Simulation summary

rev-vdW-DF2 gives caesium silver bismuth bromide double perovskite (remark: without LO-TO splitting) a highest zone-center phonon of 173 cm-1. Experiment gives it a highest zone-centre phonon of 177 cm⁻¹ (by Raman spectroscopy, on a single crystal).
HSEsol gives zincblende manganous sulfide (remark: in its own antiferromagnetic order) a magnetic moment of 0.0 μB/atom.